Computed values

formula & symmetry & system & method & remark & result & measured \\
\hline
CuAu-ordered GaInP2 & - & missing In atom & HSE & - & (3+/1+) charge transition level above the VBM 0.43 eV; (3+/1+) charge transition level below the CBM 1.33 eV; (1+/2−) charge transition level above the VBM 1.03 eV; (1+/2−) charge transition level below the CBM 0.73 eV; (2−/3−) charge transition level above the VBM 1.11 eV; (2−/3−) charge transition level below the CBM 0.65 eV & - \\
C11H12N2O2 & P21 & - & r2SCAN+rVV10 & - & electron effective mass 4.50 mₑ & - \\
C14 HfAl2 & P63/mmc & - & r2SCAN+SOC & The undoped crystal's own electrons and holes change the coefficient by 10 μV/K or more up to 10²¹ per cm³ at 300 K, up to 10²¹ at 600 K and up to 10²¹ at 900 K, and the second set's often at heavier doping and lower temperature too. Those values, of which some even have their sign reversed, hang on the overlap, and on giving electrons and holes the same relaxation time. HSE06 gives these bands no gap & relaxation-time-normalized electrical conductivity of the undoped crystal parallel to the a axis at 300 K 67 ×10¹⁸ per Ω m s; relaxation-time-normalized electrical conductivity of the undoped crystal parallel to the a axis at 600 K 87 ×10¹⁸ per Ω m s; relaxation-time-normalized electrical conductivity of the undoped crystal parallel to the a axis at 900 K 100 ×10¹⁸ per Ω m s; σ_cc/τ at zero doping and T = 300 K 87 ×10¹⁸ per Ω m s; σ_cc/τ at zero doping and T = 600 K 100 ×10¹⁸ per Ω m s; σ_cc/τ at zero doping and T = 900 K 120 ×10¹⁸ per Ω m s & - \\
monolayer MoSi2N4 on TiN(100) & - & - & r2SCAN+rVV10 & - & work of adhesion W_adh for rigid separation 0.519 J/m²; interlayer distance 3.078 Å; work function Φ of the contact 2.814 eV; sheet-induced vacuum level shift 0.628 eV & - \\
Co2TiZr & Cmcm & - & r²SCAN & - & small-sphere absorption in water over the 400–700 nm range 9.6 μm²/μm³; small-sphere absorption in water over the 700–1350 nm range 6.5 μm²/μm³ & - \\
W2AlCoO8 & P-1 & - & r2SCAN+U & - & mean Bader charge on cobalt atoms 1.46 e; mean Bader charge on aluminum atoms 2.60 e; mean Bader charge on tungsten atoms 3.04 e; mean Bader charge on oxygen atoms -1.27 e & - \\
In2Au2CuMgY3 & Amm2 & - & r²SCAN & - & C44 41.7 GPa; C55 58.0 GPa; C66 58.7 GPa & - \\
CaMgP & I4/mmm & - & r²SCAN & - & C11 114 GPa; C12 46.2 GPa; C13 20.6 GPa; C33 135 GPa; C44 45.5 GPa; C66 65.5 GPa & - \\
SiGe & Amm2 & under +4.5% shear between [100] and [001] & GFN1-xTB (tight binding) & without LO-TO splitting & maximum zone-center phonon frequency (no LO-TO splitting) 436 1/cm & Si0.5Ge0.5 (diamond-type random alloy, Fd-3m): highest zone-centre phonon 490 cm⁻¹ (film, 300 K, Raman scattering) \\
PdCaAs & P-6m2 & - & r²SCAN & - & real part of the dielectric constant at a wavelength of 633 nm 3.8; dielectric loss factor ε″ at 633 nm wavelength 6.2 & - \\
Mo3PN4 & P-6m2 & - & r2SCAN+rVV10 & the magnetic order is undecided & magnetic moment 0.03 μ_B/atom & - \\
pyrochlore Sc2Si2O7 & Fd-3m & Si on Sc's site & r2SCAN with HSE06 band edges & - & number of unpaired electrons in the +1 charge state 0.00; number of unpaired electrons in the 0 charge state 1; number of unpaired electrons in the -1 charge state 0.00 & - \\